Simulation summary

Crystal; Symmetry; System; Theory; Remark; Calculated bandgap [eV]; measured
C22H26CdCl2N6O12; P-1, #2; -; HSE06 hybrid DFT; -; 3.4; -
NaInO2; R-3m; -; HSE06 hybrid DFT; -; 3.6; band gap 3.9 eV (rhombohedral delafossite, powder, diffuse reflectance spectroscopy)
Cs3Pr2PmS6; C2/m, #12; -; HSE06 hybrid DFT; 4f levels left out; 3.0; -
RbLiRuO4; P63; -; HSE06 hybrid DFT; -; 2.7; -
SrPd4SnAs2; P4/mmm, #123; -; r2SCAN meta-GGA; -; 0.0; -
Ta3SCl7; Cm, #8; -; HSE06 hybrid DFT; -; 1.7; -
Rb2NaBiF6; P21/c, #14; -; HSE06 hybrid DFT; -; 6.5; -
CsMnInBr4; P21/m, #11; -; HSE06 hybrid DFT; -; 3.5; -
ZrSiO4; P4/nbm; -; r2SCAN meta-GGA; -; 3.8; ZrSiO4 (amorphous): band gap 6.0 eV
MgHgGe2As4; I-4, #82; -; r2SCAN+D3(BJ); -; 0.4; -
CuV2O6; P-1, #2; -; HISS; -; 4.4; -
CuAsS; P-3m1; -2.4% biaxial strain in the (10-10) plane; HSE06 hybrid DFT; -; 0.0; -
YZrZnCd; I4/mmm, #139; -; HSE06 hybrid DFT; -; 0.0; -
Nb2FePtSn2; I-42d, #122; -; evGW@r2SCAN; -; 0.3; -
YSeCl; F-43m; -; GW (G0W0 from PBE); -; 3.7; -
half-Heusler ZrPdSn; -; -; HSE06 hybrid DFT; -; 0.7; -